DFT results

DFT (PBEsol) run on CsAcOSe [R3m, no. 160] finished: calculated minimum direct energy gap = 1.805 eV
HSE06 hybrid DFT run on Cu3AsS4 [Pmn21] finished: calculated energy band gap = 1.3 eV [experimental value: band gap = 1.24 eV]
PBEsol+DMFT run on NiO [I4/m], on the lattice of ZnO finished: maximum long-time d-shell magnetic moment in the paramagnetic phase = 1.913 μB, largest instantaneous d-shell magnetic moment = 1.938 μB
RS-DDH run on Mg3ZnSi2O8 [Cm, no. 8], +3% strain applied along the [001] axis finished: calculated minimum direct energy gap = 6.799 eV
DFT (PBEsol) run on Cs2MnTe2 [Ibam, no. 72], temperature: 300 finished: relative contribution of four-phonon processes to the scattering of heat-carrying modes at 300 K, from the Boltzmann transport equation with the PBEsol functional = 14.1 %, Λ50 (PBEsol phonon BTE, 300 K) = 12.6 nm
DFT (PBEsol) run on Sr2CeO4 [Pbam, no. 55], substitutional Pb impurity at the Sr site, on 1 of 8 sublattice sites finished: a = 6.076 angstrom, length of lattice vector b = 10.29 angstrom, cell parameter along the c axis = 3.595 angstrom, average distance from the impurity site to the 6 nearest atoms = 2.583 angstrom, ΔV_atom/V_atom = 0.482 %
r2SCAN + spin-orbit coupling run on Li2Ta4O11 [R-3c, no. 167], electrons finished: maximum PF/τ at 300 K = 16 ×10¹⁰ W/(m K² s), maximum PF/τ at 600 K = 21 ×10¹⁰ W/(m K² s), maximum PF/τ at 900 K = 21 ×10¹⁰ W/(m K² s)
r2SCAN meta-GGA run on KZn4(BO3)3 [P2/c, no. 13] finished: effective electron mass at 5° to the [101] direction = 0.54 m₀, electron mass transverse to that direction = 0.47 m₀
r2SCAN meta-GGA run on LaNiRuP2 [I-4m2, no. 119] finished: ρλ product along the least favorable axis = 20.1 ×10⁻¹⁶ Ω m², spin polarization of the current = -5 %
r2SCAN meta-GGA run on Y2RuGa3 [P63/mmc, no. 194] finished: calculated energy band gap = 0.0 eV
a dielectric-dependent hybrid + spin-orbit coupling run on β-Ga2O3/β-AlInxGa1−xO3 (x = 0.25) interface, strained to β-AlIn0.5Ga0.5O3 (−201) finished: conduction-band edge of β-AlIn0.25Ga0.75O3 above that of β-Ga2O3 = 0.687 eV, calculated energy gap of β-Ga2O3 = 4.87 eV, calculated energy gap of β-AlIn0.25Ga0.75O3 = 5.62 eV
r2SCAN+rVV10 with HSE06 band edges run on P-4m2 AlInAs2(112) [zincblende (110)] on Pm-3m TlBr(110) finished: valence-band edge of AlInAs2 above that of TlBr = 1.73 eV, conduction-band edge of AlInAs2 above that of TlBr = 1.28 eV